Calculated properties

crystal, space group, system, theory, remark, result, lab value
GaTiN2, P4/mmm, species: O2, DFT (r2SCAN), -, −ΔE_rxn for O2 uptake 6.88 eV per molecule; relative mass taken up as O2 in the first step 2.2 %, -
Sc7P3(10-10) slab, P63mc, Sc termination above 2 Sc, DFT (r2SCAN), -, γ_surf 1.4 J/m2, -
SnC2N4, Pn-3m, -, BLYP, -, lowest optical phonon frequency at Γ (imaginary shown as negative) -145.8 cm^-1, -
kurnakovite (MgB3O3(OH)5·5H2O), -, -, r2SCAN+rVV10, -, distance to the convex hull 0.0 meV/atom; E_coh per atom 4.49 eV per atom; crystal density 1.94 g/cm3, density 1.8 g/cm³ (kurnakovite)
Rb2ZnGe2O6, C2221, -, DFT (r2SCAN), -, m_e* 0.41 m_e, -
"W-Cu metallic glass (41 at.% Cu, balance W)", -, -, DFT (r2SCAN), a learned potential made the glass; this method failed its lab check, total thermal conductivity k (600 K) 10.5 W/mK, -
HgCr2Se4, Fd-3m, -, r2SCAN+rVV10, -, longitudinal sound speed c_l 4.11 km s⁻¹; transverse sound speed c_T 2.01 km s⁻¹; Debye temperature (Θ_D) 236 K, "Debye temperature 540 K (spinel, high temperature range)"
P63/mmc Nb2AlC(10-10) on R-3m BaGeF6(11-20), -, -, r2SCAN+rVV10 with HSE06 band edges, this method failed a lab check: a barrier's change between two metals on one substrate, Φ_Bn 1.19 eV; Φ_Bp 7.36 eV, -
TaP, I41md, +2% uniaxial strain along [001], PET-OMAD-S+D3(BJ) (machine-learned potential), -, volume 15 Å³/atom, -
SrGa4S7, Pmn21, -, DFT (r2SCAN), -, shear modulus 13.1 GPa; modulus of elasticity 33.0 GPa; Poisson ratio 0.26; crystal density 3.52 g/cm3; K 22.3 GPa; elastic anisotropy (universal index) 1.4, -
MgAl2GeN4, I-42m, -, AFQMC on cohesion (with the RPA's size correction), -, auxiliary-field QMC cohesive energy E_coh 5.168 eV per atom; correlation share of E_coh 39 %, -
P21 HfZrO4(10-2) [ferroelectric hafnia (210)] on Cm ScAl3N4(010) [wurtzite (11-20)], -, -, r2SCAN+rVV10, -, ideal work of separation (W_sep) 2.04 J/m2; shortest interatomic distance across the interface 1.80 Å; dipole potential step across the interface 0.225 eV, -
NaSCN, Pnma, holes in the valence band, HSE06 + spin-orbit coupling, -, thermopower S with 1e+18 carriers/cm³ at 600 K 719 μV/K; thermopower S with 1e+19 carriers/cm³ at 600 K 520 μV/K; thermopower S with 1e+20 carriers/cm³ at 600 K 322 μV/K; thermopower S with 1e+21 carriers/cm³ at 600 K 132 μV/K, -
a-Hf27.7La9.1Al2.8O34.4N26, -, -, r2SCAN+rVV10, a learned potential made the glass, k_min(300 K) in the Cahill-Pohl model 0.83 W/mK; Cahill-Pohl minimum thermal conductivity at high temperature 0.91 W/mK; speed of sound (longitudinal) 4.65 km s⁻¹; shear sound velocity 2.42 km s⁻¹, -
LiAgBeSiTe4, I-4, -, DFT (r2SCAN), -, high-frequency dielectric constant ε_∞ (r2SCAN) 7.64, -
Sc6RuS2, P-62m, -, DFT (r2SCAN), -, volume 19 Å³/atom, -
Fe2Pd3Au(1 0 0) slab, P4/mmm, half a plane of Fe2Au termination above 3 Pd, DFT (r2SCAN), -, work function Φ 4.5 eV, -
brucite Mg(OH)2, P-3m1, -, vdW-DF3-opt2, -, elastic constant C33 69.3 GPa; elastic constant C44 28.1 GPa; elastic constant C66 58.5 GPa, "C33 46.3 GPa (brucite, trigonal, single crystal, 300 K, Brillouin scattering), C44 21.7 GPa (brucite, trigonal, single crystal, 300 K, Brillouin scattering)"
Si2ON2, Cmc21, "interstitial Ta, in the growth that favours it most", r2SCAN with HSE06 band edges, further charges may be stable, formation energy at the VBM for charge state +4 -1.69 eV; formation energy at the VBM for charge state -2 17.84 eV, -
HfNi3Ga2, P63/mmc, -, DFT (r2SCAN), -, volume 13 Å³/atom, -
Ti2Rh, C2/m, -, DFT (r2SCAN), -, volume 16 Å³/atom, -
PtTa2S4Se2, C2/m, "2D sheet, layer count 1", r2SCAN+D3(BJ), -, cleavage energy 0.4 J/m2, -
YMnS3, Pnma, at 600 K, DFT (r2SCAN), -, 50% thermal conductivity accumulation frequency 51 cm^-1; 90% thermal conductivity accumulation frequency 220 cm^-1, -
Ga3Bi2, R-3c, -, r2SCAN+rVV10, -, spectral extent of optical hyperbolicity 0.00 eV; average imaginary part of the interband relative permittivity (800–2500 nm) 54, -